First-principles data

SbP$_2$O$_6$F (C2/c)
functional: r2SCAN
remark: has imaginary modes; without LO-TO splitting
highest zone-center phonon frequency: 1306 cm-1

beta-SrBr$_2$
functional: rVV10
remark: without LO-TO splitting
highest zone-center phonon frequency: 116 cm-1

Sr$_4$MgSi$_2$N$_6$ (Fddd)
functional: r2SCAN
remark: without LO-TO splitting
highest zone-center phonon frequency: 907 cm-1

Rh$_2$CuPb intermetallic (Fm$\bar{3}$m)
functional: PET-MAD-S 1.6 (machine-learned potential)
remark: without LO-TO splitting
highest zone-center phonon frequency: 186 cm-1

C$_{10}$H$_6$N$_4$O$_4$ (Fmmm), at 1.5 GPa
functional: PET-MAD-S 1.6+D3(BJ) (machine-learned potential)
remark: without LO-TO splitting
highest zone-center phonon frequency: 3198 cm-1

holmium gold antimonide (Ho$_3$Au$_3$Sb$_4$) (I$\bar{4}$3d)
functional: r2SCAN
remark: without LO-TO splitting
highest zone-center phonon frequency: 176 cm-1

TiCuAl intermetallic (Imma)
functional: r2SCAN
remark: without LO-TO splitting
highest zone-center phonon frequency: 498 cm-1

SrLa2ZrO6 (R3)
functional: SevenNet-l3i5 (machine-learned potential)
remark: without LO-TO splitting
highest zone-center phonon frequency: 585 cm-1

GeSiC (Imm2), +3% uniaxial strain along [100]
functional: PBEsol
remark: without LO-TO splitting
highest zone-center phonon frequency: 647 cm-1

indium selenide (InSe) (C2/m), +1.5% biaxial strain in the (100) plane, other dimensions held
functional: r²SCAN+D3(BJ)
remark: doubtful: it relaxed to a cell whose proportions differ from the given one's by over 8%; without LO-TO splitting
highest zone-center phonon frequency: 218 cm-1
measured: unstrained InSe (γ (3R), R3m): highest zone-centre phonon 225 cm⁻¹ (single crystal, A1 nonpolar mode, Raman scattering)

ZrRu2Si3 (I4/mmm)
functional: MACE-MPA-0 (machine-learned potential)
remark: without LO-TO splitting
highest zone-center phonon frequency: 449 cm-1

PtCu$_2$ intermetallic (Fm$\bar{3}$m)
functional: HSE06
remark: without LO-TO splitting
highest zone-center phonon frequency: 189 cm-1

c-Na$_3$PS$_4$
functional: r2SCAN
remark: without LO-TO splitting
highest zone-center phonon frequency: 523 cm-1
measured: Na3PS4 (P-421c): highest zone-centre phonon 570 cm⁻¹ (powder, 100 K, Raman)

zinc telluride (ZnTe) (P6$_4$22), +2.4% biaxial strain in the (11-20) plane
functional: bond-order (force field)
remark: doubtful: it relaxed to a cell whose proportions differ from the given one's by over 8%; without LO-TO splitting
highest zone-center phonon frequency: 243 cm-1
measured: unstrained ZnTe (zinc blende, F-43m): highest zone-centre phonon 177 cm⁻¹ (single crystal, 300 K, off-resonance Raman)

TaCoNi intermetallic (Cmcm)
functional: HSE06
remark: without LO-TO splitting
highest zone-center phonon frequency: 328 cm-1

Li$_2$MoO$_3$(TeO$_3$) (P2$_1$/c)
functional: r2SCAN
remark: without LO-TO splitting
highest zone-center phonon frequency: 946 cm-1

InAl$_4$P$_4$As (R3m), +2% uniaxial strain along [1-100]
functional: PBEsol
remark: without LO-TO splitting
highest zone-center phonon frequency: 457 cm-1

K2SeBr6 (P4/mnc)
functional: r²SCAN+rVV10
remark: has imaginary modes; without LO-TO splitting
highest zone-center phonon frequency: 219 cm-1

barium cadmium antimonide (BaCdSb$_2$) (P4/nmm)
functional: PBEsol
remark: without LO-TO splitting
highest zone-center phonon frequency: 155 cm-1

Cd$_2$Mg$_2$SeTe$_3$ (R3m)
functional: r2SCAN
remark: without LO-TO splitting
highest zone-center phonon frequency: 278 cm-1

Y$_2$C electride, +4.5% shear strain between [11-20] and [1-100]
functional: HISS
remark: without LO-TO splitting
highest zone-center phonon frequency: 423 cm-1

magnesium mercury zinc selenide (MgHgZnSe$_3$) (P3m1), -3% biaxial strain in the (11-20) plane, other dimensions held
functional: HSE06
remark: without LO-TO splitting
highest zone-center phonon frequency: 318 cm-1

ZrP2O6F2 (P-3m1), +3% biaxial strain in the (0001) plane, other dimensions held
functional: rVV10
remark: without LO-TO splitting
highest zone-center phonon frequency: 1054 cm-1

sodium praseodymium telluride (NaPrTe$_2$) (Fd$\bar{3}$m)
functional: r²SCAN+rVV10
remark: without LO-TO splitting
highest zone-center phonon frequency: 165 cm-1